Q: What volume of the conventional unit cell has been measured for MnAs (α, NiAs type, P63/mmc, Z = 2)?
A: 69 Å³.

Q: What volume of the conventional unit cell has been measured for MnDy3AlS7 (P63, 24 atoms per cell)?
A: 490 Å³.

Q: What volume of the conventional unit cell has been measured for Ag2TeO3 (P21/c, 24 atoms per cell, diffraction)?
A: 363 Å³.

Task: give the experimental result for KRb2VF6 (Fm-3m, Z = 4, diffraction).
Answer: volume of the conventional unit cell 694 Å³